First-principles data

We ran r²SCAN+rVV10 on monoclinic C4H12I5N [C2/c, no. 15] and found that its enthalpy of formation is -0.18 eV/atom.

When D03 Fe3Al is calculated with vdW-DF2, the enthalpy of formation is -0.20 eV/atom. Experimentally, it has a formation enthalpy of -78 kJ/mol (assessed experimental data).